Calculated properties

At the DFT (r2SCAN) level, HfIrMgPd (F4̄3m) shows a Fermi-level density of states of 0.46 per eV per atom.

At the DFT (r2SCAN) level, MnP₂Sc₆ (P6̄2m) shows a d ln μ/d ln V of the magnetic moment μ of 1.07 and a bulk modulus of 77.4 GPa.

According to PBE0, XA-type CoFe₂Si has an a-axis length of 5.712 angstrom. Experimentally, CoFe2Si (F-43m) has a = 5.64 Å (polycrystal, 295 K, powder X-ray diffraction).

At the DFT (PBEsol) level, CSi₄Sn₃ (Cm) (external pressure of 0.5 GPa) shows an atomic volume of 21.2 A^3/atom.